When SrSc4 (I4/mmm) is calculated with DFT (r2SCAN), the bulk modulus is 37 GPa.
When Ca2CuZn4Ga3 (P-4m2, tetragonal) is calculated with DFT (r2SCAN), the bulk modulus is 68 GPa.
When SmMgPd (P-62m) is calculated with DFT (r2SCAN), the bulk modulus is 72 GPa.
When Sr2AlVO5 (Ima2, orthorhombic) is calculated with r2SCAN+U, the bulk modulus is 135 GPa.
We ran r2SCAN+rVV10 on BaSrIrGe (R3m, rhombohedral) and found that its bulk modulus is 27 GPa.
We ran DFT (r2SCAN) on zircon-type thulium vanadate and found that its bulk modulus is 153 GPa.
When Sr4Pd (Pm-3m, cubic) is calculated with DFT (r2SCAN), the bulk modulus is 20 GPa.
When Pd3Ag2Sn (Cmmm, orthorhombic) is calculated with DFT (r2SCAN), the bulk modulus is 136 GPa.
When AsN (arsenic nitride) (C2/m, monoclinic) is calculated with r2SCAN+rVV10, the bulk modulus is 16 GPa.
We ran r2SCAN+U on PtVO4 (Cmmm) and found that its bulk modulus is 265 GPa.
We ran DFT (r2SCAN) on CsMg4P3 (P4/mmm, tetragonal) and found that its bulk modulus is 33 GPa.
We ran r2SCAN+U on Co2GeF8 (P-1) and found that its bulk modulus is 79 GPa.
We ran DFT (r2SCAN) on Zr4Pd2In5 (P2/m, monoclinic) and found that its bulk modulus is 100 GPa.
We ran DFT (r2SCAN) on FeB (iron monoboride) (Cmcm, orthorhombic) and found that its bulk modulus is 256 GPa. Measurements on FeB (Pnma) find a bulk modulus of 248 GPa (powder, X-ray diffraction in a diamond anvil cell to 24 GPa).
When C4H8CdO6 (P21/c, monoclinic) is calculated with r2SCAN+rVV10, the bulk modulus is 25 GPa.
When Co2Si3Ge (Pn-3m, cubic) is calculated with DFT (PBEsol), the bulk modulus is 183 GPa.
When Sr6Sn2NF (Fm-3m) is calculated with r2SCAN+rVV10, the bulk modulus is 43 GPa.
When MoZn5 (Cmmm, orthorhombic) is calculated with DFT (r2SCAN), the bulk modulus is 130 GPa.
We ran DFT (r2SCAN) on Mg2TiRh4Ga (P4/mmm, tetragonal) and found that its bulk modulus is 176 GPa.
We ran r2SCAN+rVV10 on BaAu2S2 (I41/amd, tetragonal) and found that its bulk modulus is 42 GPa.
We ran r2SCAN+rVV10 on Ba4Te3 (R-3m, rhombohedral) and found that its bulk modulus is 23 GPa.
We ran DFT (r2SCAN) on AgGeF6 (P-1, triclinic) and found that its bulk modulus is 30 GPa.
We ran DFT (PBEsol) on SiN (silicon mononitride) (Pnnm, orthorhombic) and found that its bulk modulus is 157 GPa.
We ran DFT (r2SCAN) on Ti4TaIr (C2/m, monoclinic) and found that its bulk modulus is 163 GPa.